We ran WC on O3-NaRhO2 (ε_biax = -1.5% in the (0001) plane) and found that its computed direct gap E_g,dir is 1.339 eV. In experiments on unstrained NaRhO2 (R-3m), the band gap is 1.8 eV (298 K, UV-vis diffuse reflectance).